Simulation summary

Experimentally, unstrained V (Im-3m) has a density of 6.1 g/cm³ (293 K). With DFT (PBEsol), we obtain for V (space group Im-3m) (+1% uniaxial strain along [001]) a crystal density of 6.510 g/cm^3, an avg. NN distance rNN of 2.565 angstrom, a shortest V–neighbor distance in the first coordination shell of 2.565 angstrom, a first-shell V bond distance (max.) of 2.565 angstrom and a mean strain normal to the load axis of -0.358 %.
Calculations on antifluorite Rb2O (space group Fm-3m) with DFT (PBEsol) yield a lowest q = 0 optical phonon frequency ν_opt (minus sign if imaginary) of 106.8 1/cm.
Calculations on cadmium osmate (space group Fd-3m) with r²SCAN with spin-orbit coupling, self-consistent yield a magnetic anisotropy energy density K calculated self-consistently with r²SCAN of 0.22 MJ/m³ and a self-consistent r2SCAN magnetic anisotropy energy per magnetic atom of 0.091 meV.
Calculations on Hf3Si3N8 (space group C2) with MACE-MPA-0 (machine-learned potential) yield a bulk elastic modulus of 167 GPa.
As measured, Si3N4 (Fd-3m) has a band gap of 5.05 eV. Calculations on β-Si3N4 (space group P63/m) with rSCAN yield a calculated smallest valence-to-conduction band gap at the same k-point of 5.194 eV.
With DFT (PBEsol), we obtain for TaZrHf2N4 (space group I-4m2) a lowest q = 0 optical phonon frequency ν_opt (minus sign if imaginary) of 110.6 1/cm, a basal-plane ρe-ph at room temperature of 22.47 μΩ-cm, a c-axis electron-phonon resistivity at room temperature of 24.18 μΩ-cm, an electron-phonon coupling strength λ of 1.316 and an electron MFP at room temperature of 3.045 nm.
Calculations on TlNbS3 (space group P63mc) with hybrid DFT (HSE06) yield a calculated smallest direct gap of 0.56 eV.
With r²SCAN+rVV10, we obtain for CuNaTe2 (space group P4/nmm) a minimum plasma energy over polarizations of 0.92 eV, an integrated solar absorptance A_sol of an optically flat surface of 42 %, a plasmonic quality factor −ε1/ε2 at 633 nm of 1.94 and a reflectance R at λ = 633 nm of 63 %.
With PW91, we obtain for AlSc5N6 (space group C2/m) a calculated smallest valence-to-conduction band gap at the same k-point of 0.263 eV.
With DFT (r2SCAN), we obtain for SrCu2Cd(CN)6 (space group P1) a crystal density of 2.43 g/cm^3 and a cohesive energy of 5.24 eV per atom.
Experiment gives IrNbGe (Pnma) a volume of 15.52 Å³/atom (diffraction). With RPBE, we obtain for IrNbGe (space group Pnma) (compare: structure) a RPBE equilibrium volume of 16.09 Å³/atom and a ΔEf (RPBE) of -0.508 eV per atom.
Calculations on InSc2N3 (space group P-3m1) with SCAN yield an electron effective mass m* of 0.54 m_e.
With DFT (r2SCAN), we obtain for NbNaTe2 (space group P63/mmc) a V/N of 25.5 Å³/atom.
Calculations on P substituting for As (next to 3 Al and 1 In) in InAl2As3 (space group C222) (1 in 12) with MACE-MPA-0 (machine-learned potential) yield a ΔE_sub of -0.20 eV.
Calculations on a sheet of AlSb (space group R-3m) (2 layers) with r²SCAN+D3(BJ) (remark: doubtful: two programs disagree under rev-vdW-DF2) yield a cleavage energy of 0.52 J m-2.
With DFT (r2SCAN), we obtain for BeNb2Hf4P (space group C2) a V/N of 18.0 Å³/atom.